With DFT (r2SCAN), we obtain for Y2Au6Al (C2/m) a volume of 20.1 Å³/atom.
With AM05, we obtain for TiS (P-6m2) a volume of 14.4 Å³/atom. Experimentally, TiS (R-3m) has a volume of 14.86 Å³/atom (diffraction).
Calculations on Mg2Ga2Se4S (P-3m1) with HSE06+D3 yield a volume of 21.6 Å³/atom.
Calculations on paramelaconite (Cu4O3) ((110) in-plane biaxial strain of -2.4%) with DFT (r2SCAN) yield a volume of 11.8 Å³/atom. Measurements on unstrained Cu4O3 (I41/amd) find a volume of 12.09 Å³/atom (diffraction).
Calculations on S1 Se1 Sn1 (P3m1) (m/n superlattice, m = 2, n = 2) with HSE06+D3 yield a volume of 25.1 Å³/atom.
Calculations on Hf2Rh (I4/mmm) with DFT (r2SCAN) yield a volume of 18.6 Å³/atom.
With DFT (r2SCAN), we obtain for Al1 Nb1 (Cm) a volume of 16.7 Å³/atom.
With DFT-PBEsol, we obtain for Ba2 Br1 N2 (C2/c) a volume of 23.9 Å³/atom.
Calculations on Ga1 In5 Sr6 (Cmmm) with DFT (r2SCAN) yield a volume of 32.7 Å³/atom.
With DFT-PBEsol, we obtain for Cu1 F4 La1 (P4/mmm) a volume of 14.2 Å³/atom.
Calculations on Ga4NP2Sb (P3m1) (-1% uniaxial strain along [1-100]) with HISS yield a volume of 19.4 Å³/atom.
Calculations on C1 N2 Ta2 W1 (Pm) with PET-OMAD-S (machine-learned potential) yield a volume of 11.2 Å³/atom.